scheelite-type PbWO4 (I41/a) was studied in an optimally tuned hybrid with spin-orbit coupling, where its theoretical band gap equals 4.67 eV. Experiment gives it a band gap of 4.7 eV (thermoluminescence and photocurrent).
CeCl2F6 (C2) was studied in HSE06, where its theoretical band gap equals 2.69 eV.
manganese(III) fluoride (C2/c, no. 15) was studied in HSE06, where its theoretical band gap equals 2.29 eV.
tantalum oxyphosphate (P4/nmm, no. 129) was studied in PBE0, where its theoretical band gap equals 6.41 eV.
LuAlO3 (Pnma) was studied in HSE06, where its theoretical band gap equals 7.84 eV.
Within HSEsol, NaLiS (P4/nmm, no. 129) is found to have a theoretical band gap of 4.22 eV.
Within HSE06@PBE, Hf3GeO8 (Immm, no. 71) is found to have a theoretical band gap of 4.08 eV.
MgGa2GeN4 (I-4, no. 82) was studied in HSE06@PBE, where its theoretical band gap equals 3.27 eV.
magnesium silicide (Fm-3m, no. 225) (ε_[001] = -1.5%, uniaxial) was studied in HSE03 (remark: doubtful: the step to a band edge, which was taken from another method's bands, may not hold here), where its theoretical band gap equals 0.34 eV. Experimentally, unstrained Mg2Si (Fm-3m) has a band gap of 0.77 eV (extrapolated to 0 K).
Within r2SCAN, NaSn2SbS4 (Cm) is found to have a theoretical band gap of 1.44 eV.
Within PBE, Na3(BF4)I2 (I-42m) is found to have a theoretical band gap of 3.65 eV.
Within optB86b-vdW, WMoP2I2 (Pmc21, no. 26) is found to have a theoretical band gap of 0.00 eV.